Simulation summary

Q: What does PET-OMat-S (machine-learned potential) give for Al2TaRu3 (space group P4/mmm)?
A: The volume is 14 Å³/atom.

Task: estimate the r2SCAN meta-GGA result for SnOsS (space group Pmn21).
Answer: volume 18 Å³/atom

Task: estimate the r2SCAN meta-GGA result for ZrCu (space group Cmcm).
Answer: volume 17 Å³/atom

Task: estimate the r2SCAN meta-GGA result for CaAl2N2 (space group P63/mmc).
Answer: volume 13 Å³/atom

Q: What does PET-OMAD-S (machine-learned potential) give for ZrNi2Sn (space group Fm-3m)?
A: The volume is 15 Å³/atom.
In the lab, it shows a volume of 15.45 Å³/atom (diffraction).

Q: What does DFT (PBE) give for In2PbGeO4 (space group P-3m1) (at 4 GPa)?
A: The volume is 16 Å³/atom.

Q: What does r2SCAN meta-GGA give for orthorhombic OsB2 (space group Pmmn)?
A: The volume is 9 Å³/atom.
Experimentally, OsB2 (Pmmn) has a volume of 9.14 Å³/atom (diffraction).

Task: estimate the r2SCAN meta-GGA result for NaBaNiGa (space group Cmcm).
Answer: volume 32 Å³/atom